Au2ScRuO6 in P1, triclinic / DFT (r2SCAN) / largest atomic moment: 1.40 μB / magnetisation: 0.00 T / size of the spin polarisation at Fermi level: 0.00 % / lead of parallel spins over the best other order: -84 meV per magnetic atom
Fe3Ni2 (100) in Pmna, orthorhombic, thickness t = 8.0 Å / PBEsol+DMFT / largest lasting moment of a d shell in the paramagnet: 2.542 μB / largest instantaneous moment of a d shell: 2.765 μB
Tl2Pa3Se8 in C2/m, monoclinic / hybrid DFT (HSE06) / sizes of the largest moments within atomic spheres (Pa): 0.47 μB
PbTcF6 in C2/m, monoclinic / DFT (r2SCAN) / electron mass (along b): 25 m_e / electron mass (along a): 45 m_e
Ag2InAlTe4 in I-4, holes / r2SCAN with spin–orbit coupling (remark: The undoped crystal's own electrons and holes change the coefficient by 10 μV/K or more up to 10¹⁸ per cm³ at 900 K, and the second set's often at heavier doping and lower temperature too. Those values hang on the gap, and on giving electrons and holes the same relaxation time. r2SCAN usually makes a gap too narrow. HSE06 gives these bands a gap of 1.32 eV) / Seebeck coefficient at 900 K (doping 1e+18 per cm³): 616 μV/K / Seebeck coefficient at 900 K (doping 1e+19 per cm³): 444 μV/K / Seebeck coefficient at 900 K (doping 1e+20 per cm³): 255 μV/K / Seebeck coefficient at 900 K (doping 1e+21 per cm³): 102 μV/K
ferrous titanate in Cmcm, orthorhombic / r2SCAN+U / field gradient Vzz (Fe): 16.2 ×10²¹ V/m² / field gradient's asymmetry (Fe): 0.15 / field gradient Vzz (Ti): -0.97 ×10²¹ V/m² / field gradient's asymmetry (Ti): 0.83 / quadrupole coupling size (Ti): 5.77 MHz / highest NQR line (Ti): 1.14 MHz
potassium nitrite in Cm, monoclinic, electrons / r2SCAN with spin–orbit coupling (remark: The electrons are so heavy that they may hop rather than move in bands, which the calculation assumes) / Seebeck coefficient at 600 K (doping 1e+18 per cm³): -849 μV/K / Seebeck coefficient at 600 K (doping 1e+19 per cm³): -651 μV/K / Seebeck coefficient at 600 K (doping 1e+20 per cm³): -452 μV/K / Seebeck coefficient at 600 K (doping 1e+21 per cm³): -252 μV/K
Pr2MoC2 in P42/mnm / DFT (r2SCAN) / volume: 18 Å³ per atom; vs lab value: volume 17.44 Å³/atom (diffraction)
Li8N2Se in I41md, tetragonal, Se antisite on the N site (Se_N) / r2SCAN with HSE06 band edges / transition level above valence band (+1/0): 2.99 eV / transition level below conduction band (+1/0): 0.01 eV
ZrRh5Zn2 in I4/mmm / DFT (r2SCAN) / colour CIELAB (L*): 84 / colour CIELAB (a*): 0.00 / colour CIELAB (b*): 3 / colour CIELAB (C*): 3
GdY15O24 (001) in C2, monoclinic, top layer YO3, then 2 Y, from the bulk band edges / hybrid DFT (HSE06) / surface ionization energy: 5.8 eV
Mn4WO5 in I4/m, tetragonal / r2SCAN+U / density: 7.26 g/cm³ / energy above competing phases: 306 meV/atom / states at Fermi level: 0.03 per eV per atom
Y2MoO6 in C2/c, O 1s core level, reference: IrO2, in space group 136 / DFT (r2SCAN) / binding energy from the valence band top: 528.52 eV / binding energy shift: -1.48 eV / initial state part of the shift: -2.84 eV / screening part of the shift: 1.36 eV
SrIrPt in Imma, orthorhombic / DFT (r2SCAN) / unscreened plasma energy of free electrons: 4.04 eV / least unscreened plasma energy over polarisations: 3.51 eV / lowest plasmon: 11.93 eV / plasmonic quality −ε1/ε2 at 633 nm: 0.57 / sunlight absorbed by an opaque piece: 35 % / daylight through a 10 nm film: 24 %
Ru4Zn3NiP4 in P-43m / HSEsol / bulk modulus: 209 GPa
TiMnRh2 in P4/mmm, tetragonal / r2SCAN with spin–orbit coupling / spin magnetisation: 0.99 T
CuHg2InSe4 in I-4, tetragonal, under biaxial strain of +0.5% in the (001) plane / DFT-PBEsol / lowest optical phonon at the zone centre (negative if imaginary): 29.39 cm⁻¹
MoTeO6 in R-3, Co on Mo's site / r2SCAN with HSE06 band edges (remark: further charges may be stable) / zero phonon line (hole capture at charge -2): 1.52 eV / relaxation energy (hole capture at charge -2): 0.40 eV / mean phonon energy (hole capture at charge -2): 75 meV / lower bound on the Huang Rhys factor (hole capture at charge -2): 5.3 / classical barrier to nonradiative capture (hole capture at charge -2): 0.80 eV / emission peak if radiative (hole capture at charge -2): 1.12 eV
CaZnAsCl in R-3m / r2SCAN+rVV10 / electrons per atom (filled shells, Zn 3d): 10 / band centre from the valence band top (filled shells, Zn 3d): -7.19 eV / electrons per atom (filled shells, As 4s): 1.8 / band centre from the valence band top (filled shells, As 4s): -10.87 eV / electrons per atom (filled shells, As 4p): 4.8 / band centre from the valence band top (filled shells, As 4p): -2.57 eV
Cu2Zn0.25Fe0.75SnS4 in I-42m, random alloy / DFT (r2SCAN) / mean sizes of spin moments in atomic spheres (Fe): 3.22 μB
TiGe2N4 in P4122, tetragonal / DFT (r2SCAN) / formation energy: -0.5 eV per atom
Ga2Sc2BN5 in Imm2, orthorhombic / hybrid DFT (HSE06) / lowest optical phonon at the zone centre (negative if imaginary): -411.0 cm⁻¹
Ba4CuInBi4 in P-1, triclinic, without spin polarization / DFT (r2SCAN) / formation energy: -0.9 eV per atom
CdClI in P21/m, monoclinic, sheet, 2L / PET-OMAD-S+D3(BJ) (machine-learned potential) / cleavage energy: 0.3 J/m²